orthorhombic SrZrO3 (Pnma): calculated and measured properties

Thermal expansion at 300 K: calculated: r²SCAN 8.2 10⁻⁶/K; r2SCAN, quasi-harmonic to first order 8 10⁻⁶/K | measured: 10.9 10⁻⁶/K (perovskite); 8.77 10⁻⁶/K (295 K, compiled room-temperature measurements)
Static dielectric constant: calculated: GGA-PBEsol 37.41; HSE 35.7; PBE0 35.3; r2SCANh 33.7; r²SCAN 35.51 | measured: 30 (ceramic, at 11 GHz); 31 (ceramic, at 9 GHz, wet-process (coprecipitated) powder); 38 (ceramic, 293 K); 32 (orthorhombic perovskite, 300 K, parallel-plate capacitance)
Bulk modulus: calculated: r2SCAN+rVV10 164 GPa; GGA-PBEsol 158 GPa; MACE-MPA-0 (machine-learned potential) 148.2 GPa; rigid-ion Morse (force field) 157.2 GPa; r²SCAN 160 GPa | measured: 157 GPa (powder, quoted from McKnight et al. and Knight and Bull)
Poisson's ratio: calculated: MACE-MPA-0 (machine-learned potential) 0.268; GGA-PBEsol 0.268; rigid-ion Morse (force field) 0.263; r²SCAN 0.26 | measured: 0.25
Young's modulus: calculated: GGA-PBEsol 220 GPa; r2SCAN+rVV10 229 GPa; rigid-ion Morse (force field) 223.9 GPa; r²SCAN 227 GPa; MACE-MPA-0 (machine-learned potential) 206.7 GPa | measured: 169.5 GPa (perovskite, ceramic, pressureless sintered, nanoindentation); 170 GPa (perovskite)
Volume: calculated: PBE0 13.79 Å³/atom; r2SCANh 13.81 Å³/atom; r2SCAN+D3 13.77 Å³/atom; vdW-DF-C09 13.8 Å³/atom; GGA-PBE 14.17 Å³/atom; vdW-DF-cx 13.77 Å³/atom; LDA 13.37 Å³/atom; GGA-PBEsol 13.67 Å³/atom; SCAN 13.82 Å³/atom; CAM-B3LYP 13.88 Å³/atom; HSE 13.79 Å³/atom; rev-vdW-DF2 13.91 Å³/atom; r²SCAN 13.89 Å³/atom; revTPSS 13.96 Å³/atom | measured: 13.79 Å³/atom (diffraction)
Heat capacity at 300 K: calculated: r²SCAN 104 J/(K mol SrZrO3); r2SCAN, quasi-harmonic to first order, at constant pressure, with the electrons' part, if any 103.5 J/(K mol SrZrO3) | measured: 103.4 J/(mol K) (heat capacity, powder, 298.15 K, drop calorimetry); 103 J/(mol K) (heat capacity, powder, 295.79 K); 100 J/(mol K) (heat capacity, 300 K)